Computed values

formula, symmetry, theory, result, expt.
ordered Ga0.25Al0.75As, P-43m, DFT (r2SCAN), calculated minimum direct band gap 1.69 eV, "Ga0.25Al0.75As (alloy, F-43m): smallest direct gap = 2.42 eV (300 K, Schottky barrier photoresponse)"
Hg2AuAlSe4, I-42m, hybrid DFT (HSE06), calculated minimum direct band gap 0.39 eV; calculated Eg (with SOC) 0.32 eV; calculated minimum vertical band gap in the presence of SOC 0.32 eV, -
Y2ZnS4, Fd-3m, GW (G₀W₀@r2SCAN), calculated minimum direct band gap 2.19 eV; quasiparticle residue at the top of the valence band 0.77; CBM quasiparticle weight Z 0.80; calculated Eg (with SOC) 2.16 eV; calculated minimum vertical band gap in the presence of SOC 2.16 eV, -
Ti2Pt2GaSb, I-42d, hybrid DFT (HSE06), calculated minimum direct band gap 1.42 eV; calculated Eg (with SOC) 1.34 eV; calculated minimum vertical band gap in the presence of SOC 1.34 eV, -
LaAcS4, Cm, hybrid DFT (HSE06), calculated minimum direct band gap 3.54 eV; calculated Eg (with SOC) 2.96 eV; calculated minimum vertical band gap in the presence of SOC 3.50 eV, -
NaFe2Mo2O8(OH)·H2O, Cm, hybrid DFT (HSE06), calculated minimum direct band gap 2.21 eV, -
RbPbMnCl5, C2/c, hybrid DFT (HSE06), calculated minimum direct band gap 4.71 eV; calculated Eg (with SOC) 4.00 eV, -
tetragonal TlSe, -, HSEsol, calculated minimum direct band gap 0.95 eV, "smallest direct gap = 0.99 eV (in the basal plane, polarised optical measurement)"
C30H24CdN4O8, P-1, hybrid DFT (HSE06), calculated minimum direct band gap 3.38 eV; calculated Eg (with SOC) 3.36 eV, -
C6H4CoN4O2, P212121, hybrid DFT (HSE06), calculated minimum direct band gap 3.80 eV, -
Fr2Rb3IO6, C2/m, hybrid DFT (HSE06), calculated minimum direct band gap 3.10 eV; calculated Eg (with SOC) 3.09 eV; calculated minimum vertical band gap in the presence of SOC 3.10 eV, -
BiScO4, P2/c, DFT (r2SCAN), calculated minimum direct band gap 1.58 eV, -
LaCuSnS3, Pnma, hybrid DFT (HSE06), calculated minimum direct band gap 1.47 eV; calculated Eg (with SOC) 1.43 eV; calculated minimum vertical band gap in the presence of SOC 1.43 eV, -
Ca3Cu2O4Cl2, I4/mmm, hybrid DFT (HSE06), calculated minimum direct band gap 3.63 eV, -
Sr4V2O4(Se2O5)(SeO3)4, Fdd2, DFT (LDA), calculated minimum direct band gap 2.63 eV, "band gap = 2.66 eV (powder, UV-vis diffuse reflectance)"
W3O5, Pnma, DFT (r2SCAN), calculated minimum direct band gap 0.43 eV, -